DFT results

Task: estimate the HSE result for monoclinic cesium copper nickel fluoride (Cs2Cu2NiF6) (space group C2/m).
Answer: calculated bandgap energy 3.27 eV

Task: estimate the GGA-PBEsol result for trigonal zinc silicon nitride (space group P3m1) (+1.5% [11-20] uniaxial strain, lateral dimensions fixed).
Answer: calculated bandgap energy 0.66 eV

Q: What does GGA-PBEsol give for orthorhombic F2I2PdRb2 (space group Pmm2)?
A: The calculated bandgap energy is 0.54 eV.

Task: estimate the HSE result for orthorhombic barium zinc arsenide (BaZn2As2) (space group Fddd).
Answer: calculated bandgap energy 0.72 eV
In the lab, BaZn2As2 (tetragonal ThCr2Si2-type (beta), I4/mmm) shows a band gap of 0.23 eV (ceramic, four-probe dc conductivity).

Q: What does r²SCAN give for trigonal B12CdSbTi7 (space group P3m1)?
A: The calculated bandgap energy is 0.00 eV.

Q: What does rVV10 give for C6H6N2O2Te (space group P-1)?
A: The calculated bandgap energy is 2.02 eV.

Task: estimate the HSE result for pyrochlore europium hafnate.
Answer: calculated bandgap energy 2.96 eV

Q: What does HSE give for tetragonal MgN4Sc2Si (space group I-42m) (lattice parameters set to MgGa2SiN4 values)?
A: The calculated bandgap energy is 3.44 eV.

Q: What does TPSS give for cubic Nb-Pd-Sn compound NbPd2Sn (space group Fm-3m)?
A: The calculated bandgap energy is 0.00 eV.

Q: What does HSE give for tetragonal Hf-Mn-Cu compound HfMn2Cu (space group P4/mmm)?
A: The calculated bandgap energy is 0.00 eV.

Task: estimate the HSE result for hexagonal barium magnesium orthosilicate (space group P63).
Answer: calculated bandgap energy 5.90 eV

Task: estimate the DFT-LDA result for tetragonal strontium palladium copper germanide (SrPdCuGe2) (space group I-4m2) (at 8 GPa).
Answer: calculated bandgap energy 0.00 eV

Q: What does r²SCAN give for tetragonal ordered VMn2Ge0.5Si0.5 (space group P4/mmm) (ordered, space group P4/mmm, 67% unlike pairs) (remark: doubtful)?
A: The calculated bandgap energy is 0.00 eV.

Task: estimate the revTPSS result for monoclinic ordered NiSi0.25Ge0.75 (space group Pm) ((010) biaxial strain, ε = -1.5%).
Answer: calculated bandgap energy 0.00 eV

Q: What does B3LYP give for monoclinic ordered Ba0.5Sr0.5C2 (space group Cm) (periodic 1/1 multilayer)?
A: The calculated bandgap energy is 3.98 eV.

Q: What does r2SCAN+rVV10 give for tetragonal At4Cs5H (space group I4)?
A: The calculated bandgap energy is 3.08 eV.

Task: estimate the HSE result for orthorhombic indium(I) selenide (space group Fmm2) (lattice parameters set to In2Te values).
Answer: calculated bandgap energy 0.00 eV

Task: estimate the r2SCAN+D3(BJ) result for AuGa2Sb3As6 (space group P3m1).
Answer: calculated bandgap energy 0.00 eV

Q: What does HSEsol give for the (110) surface of CaGaI3 (space group C2/m) (6.5 Å film)?
A: The calculated bandgap energy is 3.86 eV.

Task: estimate the HSE result for tetragonal FGd4Na5O16Si4 (space group I-4).
Answer: calculated bandgap energy 6.51 eV

Q: What does HSE give for Ba4SrBr10 (space group I4/m)?
A: The calculated bandgap energy is 5.68 eV.

Task: estimate the r2SCAN+rVV10 result for triclinic ordered Sn2SiTe0.5Se0.5S3 (space group P1).
Answer: calculated bandgap energy 1.76 eV

Q: What does HSE give for the (101) surface of Sc3Cu2Al (space group P4/mmm) (9.2 Å film)?
A: The calculated bandgap energy is 0.00 eV.

Q: What does HSE give for monoclinic ordered In0.5Ga0.25Al0.25P0.75Sb0.25 (space group Cm) ((001) biaxial strain, ε = -2%)?
A: The calculated bandgap energy is 0.85 eV.

Task: estimate the r²SCAN result for AgNiO2 (space group C2/m).
Answer: calculated bandgap energy 0.00 eV

Q: What does HSE give for orthorhombic Hf-Zn-Sn compound Hf2Zn2Sn (space group Cmmm)?
A: The calculated bandgap energy is 0.00 eV.

Q: What does r²SCAN give for tetragonal potassium magnesium fluoride (K3Mg2F7) (space group I4/mmm)?
A: The calculated bandgap energy is 7.68 eV.

Task: estimate the HSE06+D3(BJ) result for PAt3 (space group R-3).
Answer: calculated bandgap energy 2.21 eV

Task: estimate the HSE12 result for a (010)-oriented surface of orthorhombic ordered Ta0.5Nb0.5Mo (space group Cmm2) (slab thickness = 9.2 Å).
Answer: calculated bandgap energy 0.00 eV

Task: estimate the GLLB-SC result for RbLiGa2S4 (space group I-4) (+1% biaxial strain in the (100) plane).
Answer: calculated bandgap energy 4.41 eV

Task: estimate the vdW-DF2 result for Bi2GeO5 (space group Cmc21) (-2% biaxial strain in the (100) plane).
Answer: calculated bandgap energy 2.69 eV
As measured, Bi2GeO5 (orthorhombic, Cmc21) has an optical gap of 3.35 eV (powder, nanostructure, from absorption edge near 370 nm, nanosheet microflowers, UV-vis diffuse reflectance).

Q: What does GGA-PBEsol give for Mg3ZnO4 (space group Cmmm) (on the lattice of Mg3MnO4)?
A: The calculated bandgap energy is 3.14 eV.